With HSE06 hybrid DFT, we obtain for NiSrF₆ (space group R-3m, no. 166) a calculated Eg of 3.9 eV. Experiment gives PdTe (P63/mmc) a volume of 21.17 Å³/atom (diffraction). With optB88-vdW, we obtain for PdTe (space group F-43m, no. 216) a V/N of 29 Å³/atom. Calculations on RhSbO₄ (space group P2₁/c, no. 14) with r2SCAN meta-GGA yield an rms displacement u_rms of O along [100] at T = 298 K of 0.077 angstrom, a u_rms(O) along b at 298 K of 0.084 angstrom and a r.m.s. amplitude of thermal vibration of O along the c-axis at T = 298 K of 0.077 angstrom. With r²SCAN with HSE06 band edges, we obtain for B vacancy in CuBSe2 (space group Pna21) a trap level Et − Ev (-/0) of 0.16 eV, a trap depth Ec − Et (-/0) of 2.45 eV, a trap level Et − Ev (2-/-) of 0.52 eV, a trap depth Ec − Et (2-/-) of 2.08 eV, a trap level Et − Ev (3-/2-) of 0.96 eV and a trap depth Ec − Et (3-/2-) of 1.65 eV.